When Cr2GaC (P63/mmc, 8 atoms per cell, powder XRD) is measured, the unit-cell volume is 90.8 Å³, or 11.35 Å³ per atom.